Calculations on Au1 Nb2 Te4 (P3m1) with r2SCAN+rVV10 yield an electronic density of states at the Fermi level N(E_F) of 0.51 per eV per atom. With r2SCAN+U, we obtain for Cl2 I4 Na1 U1 (C2) an energy above hull (E_hull) of 56 meV/atom and a mass per unit volume of 4.34 g/cm³. Calculations on Mg1 Ni2 Sc6 (Immm) with r2SCAN yield a reflectance at 450 nm of 50 %, a reflectance at 550 nm of 51 %, a reflectance at 633 nm of 54 % and a reflectance at 650 nm of 54 %. Calculations on the (0001) surface of BaGeTeO6 (P-6c2) (ending in half a plane of Ba over 3 O) with r2SCAN yield an out-of-plane displacement of outer barium atoms (positive away from the slab centre) of -0.43 Å. With r2SCAN, we obtain for Au2 Ca3 Sn3 (Cmcm) a calculated E_gap of 0.00 eV. With r2SCAN, we obtain for La1 Rh1 Si3 (I4mm) a Drude plasma frequency of 4.3 eV, an rms Fermi velocity of 0.58 ×10⁶ m/s, an Allen–Dynes logarithmically averaged phonon energy of 21 meV, a coupling-weighted RMS phonon energy of 26 meV, an Eliashberg function moment 2∫ω α²F(ω) dω of 370 meV² and a λ-weighted median phonon energy of 19 meV. With HSE06, we obtain for Ag1 I4 Mn1 (I-4) a highest Mn on-site moment magnitude within atom-centered spheres of 4.43 Bohr magnetons and a highest I on-site moment magnitude within atom-centered spheres of 0.11 Bohr magnetons. Calculations on SrAu4Sn12 (Im-3) with r2SCAN yield a DOS(E_F) (with SOC) of 0.36 per eV per atom. Calculations on low-temperature Ru2Ge3 (at 300 K) with r2SCAN yield a phonon frequency below which 50% of the heat is carried of 48 1/cm and a phonon frequency below which 90% of the heat is carried of 173 1/cm. Calculations on a Rh-for-Si substitution (Rh_Si) in Ag1 Cu1 Hg1 Se4 Si1 (I-4) with the study of a defect (r2SCAN, against HSE06's band edges) yield a formation energy of the defect with the Fermi level at mid-gap, under growth conditions that favour it of 1.63 eV. With HSE06+SOC, we obtain for conduction electrons in Lu4 O12 Zr3 (P-1) a Seebeck coefficient at 600 K and a carrier concentration of 1e+18 cm⁻³ of -684 μV K⁻¹, a Seebeck coefficient at 600 K and a carrier concentration of 1e+19 cm⁻³ of -486 μV K⁻¹, a Seebeck coefficient at 600 K and a carrier concentration of 1e+20 cm⁻³ of -291 μV K⁻¹ and a Seebeck coefficient at 600 K and a carrier concentration of 1e+21 cm⁻³ of -117 μV K⁻¹. With vdW-DF2, we obtain for antiperovskite Sr3PbO (Pm-3m) a lowest zone-center optical phonon frequency (negative if imaginary) of 60.33 1/cm. With r2SCAN, we obtain for ScHf3Be4Ge4 (P-3m1) a phonon-limited resistivity at room temperature along the most conductive direction (r2SCAN) of 16.56 micro-ohm cm, a r2SCAN electrical resistivity anisotropy ratio (max/min) of 1.37, a phonon contribution to the resistivity at 77 K (Ziman formula, r2SCAN meta-GGA) of 2.27 micro-ohm cm, a r2SCAN relative temperature coefficient of the electron-phonon resistivity, d(ln ρ)/dT, at room temperature of 0.398 % per K, a τ_Drude (300 K, r2SCAN) of 19.4 fs and a ħω_p (r²SCAN) of 3.72 eV. With r2SCAN, we obtain for Rh1 Sc1 Zn4 (F-43m) a mean Bader basin volume V_Bader of Sc of 10.7 Å3, a mean Bader basin volume V_Bader of Rh of 20.9 Å3 and a mean Bader basin volume V_Bader of Zn of 13.6 Å3. Calculations on Br9 K1 Mn3 Rb2 (R-3m) with r2SCAN+U+rVV10 yield an electron eff. mass (ab plane) of 0.95 mₑ and an electron mass parallel to the c-axis of 28 mₑ. Calculations on Al4 Mn1 Rh5 (P4/mmm) with r2SCAN yield a L* value of 76, a colour parameter a* of 2, a CIELAB b* of 5 and a C* of 5. With r2SCAN, we obtain for Sc2Ta4C3P3 (C2/c) a plasma frequency ω_p of 3.17 eV, an rms electron group velocity at E_F of 4.53 ×10⁵ m/s, a ρ_0 × λ of 22.9 ×10⁻¹⁶ Ω m², a smallest intraband plasma frequency of 2.31 eV, a largest principal plasma frequency of 3.57 eV and a ρ_0λ along the best axis of 18.1 ×10⁻¹⁶ Ω m². Calculations on Ba1 Ge1 P1 Rh2 (I4mm) with r2SCAN yield a main component V_zz of the EFG tensor at Ge of -3.53 ×10²¹ V/m², an asymmetry parameter of the electric field gradient at Ge of 0.00, a size of the Ge NMR quadrupolar coupling C_Q of 16.7 MHz, a maximum germanium nuclear quadrupole resonance (NQR) frequency of 2.79 MHz, a main component V_zz of the EFG tensor at P of -1.71 ×10²¹ V/m² and an asymmetry parameter of the electric field gradient at P of 0.00. In experiments on In2 Ni1 Yb1 (Cmcm), the volume is 21.08 Å³/atom (diffraction). With r2SCAN, we obtain for In2 Ni1 Yb1 (Cmcm) a mean atomic volume of 20.7 Å^3/atom. With r2SCAN, we obtain for Cr3 Mg2 S8 Y1 (R-3m) a main component V_zz of the EFG tensor at Cr of 1.85 ×10²¹ V/m², an asymmetry parameter of the electric field gradient at Cr of 0.42, a size of the Cr NMR quadrupolar coupling C_Q of 6.72 MHz and a maximum chromium nuclear quadrupole resonance (NQR) frequency of 3.46 MHz. In experiments on BaGe2 (Pnma), the band gap is 1.0 eV (orthorhombic). With HSE06, we obtain for BaGe2 (Pnma) a calculated E_gap of 0.93 eV. Calculations on MoIr2Al8 (Immm) with r2SCAN yield a main component V_zz of the EFG tensor at Mo of -3.71 ×10²¹ V/m², a size of the Mo NMR quadrupolar coupling C_Q of 1.97 MHz and a maximum molybdenum nuclear quadrupole resonance (NQR) frequency of 0.577 MHz. With HSE06, we obtain for Ag1 Al2 Br8 Cs1 (P-3) a calculated E_gap of 4.48 eV. Calculations on cadmium metaphosphate (P-31m) with r2SCAN yield an electron effective mass m* of 0.38 mₑ. With r2SCAN, we obtain for Ba1 O9 Re2 Sr2 (R-3m) a plasma frequency ω_p of 1.57 eV, an rms electron group velocity at E_F of 1.92 ×10⁵ m/s, a ρ_0 × λ of 40.6 ×10⁻¹⁶ Ω m², a smallest intraband plasma frequency of 1.04 eV, a largest principal plasma frequency of 1.77 eV and a ρ_0λ along the best axis of 32.5 ×10⁻¹⁶ Ω m². With r2SCAN, we obtain for C8 Ta1 Ti7 (Fm-3m) a N_3d(E_F) of Ti in states/(eV·Ti atom) of 0.20, a N_5d(E_F) of Ta in states/(eV·Ta atom) of 0.16 and a N_2p(E_F) of C in states/(eV·C atom) of 0.13. With r2SCAN+rVV10 with HSE06 band edges, we obtain for a SrFI/WTeS heterobilayer (remark: this method failed a lab check: barrier for holes) a valence band offset (WTeS relative to SrFI) of 1.19 eV. Calculations on K1 O8 (P1) with r2SCAN+SOC yield a magnetization due to electron spin of 0.25 T. Calculations on Cu1 Ni1 Rh1 Ta1 (I-4m2) with r2SCAN yield a wavelength at the reflectance minimum of 410 nm and a minimum reflectance of the dip of 49 %. With r2SCAN+rVV10 with HSE06 band edges, we obtain for a Hg vacancy (V_Hg) in Hg1 Mg3 Te4 (P-43m) a luminescence band width at room temperature for capture of an electron by the defect with charge -1 of 0.33 eV. With r2SCAN, we obtain for Hg1 K2 S4 Sn1 (C2) a mass per unit volume of 3.898 g/cm³, an average nearest-neighbor distance of 2.595 Å, an a-axis lattice constant of 10.09 Å, a unit-cell parameter b of 8.321 Å, a c of 7.154 Å and a β (conventional cell) of 131.8 °. Calculations on Cu4 Sc1 Ti1 (P4/mmm) with r2SCAN yield a number of electrons in occupied 3d states per Sc atom of 2.1, a centroid of the occupied Sc 3d PDOS (E_F = 0) of -2.25 eV, a number of electrons in occupied 3d states per Ti atom of 3.0, a centroid of the occupied Ti 3d PDOS (E_F = 0) of -2.00 eV, a number of electrons in occupied 3d states per Cu atom of 9.7 and a centroid of the occupied Cu 3d PDOS (E_F = 0) of -3.46 eV.